{"compound": "ordered MgAl1.5Ga0.5O4", "space_group": "R-3m", "method": "DFT-PBEsol", "static ε_r": 8.8}
{"compound": "AgTlTe", "space_group": "Pnma", "method": "r2SCAN and r2SCAN+rVV10", "static ε_r": 38.0}
{"compound": "Li2ZnSc2Se4S", "space_group": "Cm", "method": "DFT-PBEsol", "static ε_r": 8.7}
{"compound": "AgInP2Se6", "space_group": "P-31c", "method": "r2SCAN and r2SCAN+rVV10", "static ε_r": 12.9}
{"compound": "MoBa3O6", "space_group": "P21/c", "method": "DFT (r2SCAN)", "static ε_r": 33.7}
{"compound": "CeBaN2", "space_group": "P63/mmc", "method": "DFT (r2SCAN)", "static ε_r": 69.0}
{"compound": "VMg2O3", "space_group": "P-3m1", "method": "PBEsol+U", "static ε_r": 10.1}
{"compound": "CdZn3S3Se", "space_group": "Pmm2", "method": "DFT (r2SCAN)", "static ε_r": 9.0}
{"compound": "2H-AlCuO2", "system": "-1.2% (11-20) biaxial strain", "method": "DFT (r2SCAN)", "static ε_r": 8.9, "measured": "unstrained AlCuO2 (R-3m): static permittivity = 5.5 (single crystal, along c, polarized infrared reflectance)"}
{"compound": "Cd2ZnSe3", "space_group": "Cc", "method": "DFT (r2SCAN)", "remark": "doubtful", "static ε_r": 10.0}
{"compound": "ordered PbZr0.5Ti0.5O3", "space_group": "R3m", "method": "DFT (r2SCAN)", "remark": "has imaginary modes", "static ε_r": 124.0, "measured": "PbZr0.5Ti0.5O3 (alloy): static permittivity = 1800"}
{"compound": "TiAg3F7", "space_group": "R3m", "system": "uniaxially strained by -2% along [11-20]", "method": "DFT-PBEsol", "static ε_r": 11.1}
{"compound": "Cr3AlMn2S8", "space_group": "R-3m", "method": "r2SCAN and HSE06", "static ε_r": 10.0}
{"compound": "HgNa2SiS4", "space_group": "I-42m", "method": "DFT-PBEsol", "static ε_r": 9.4}
{"compound": "pyrochlore La2Hf2O7", "space_group": "Fd-3m", "method": "DFT (LDA)", "static ε_r": 25.3, "measured": "La2Hf2O7 (pyrochlore, Fd-3m): static permittivity = 22 (298 K, approximate, 25 nm epitaxial film on Si(001), high frequency, C-V accumulation capacitance)"}
{"compound": "Zn3B7O13Cl", "space_group": "R3c", "method": "DFT (r2SCAN)", "static ε_r": 7.8}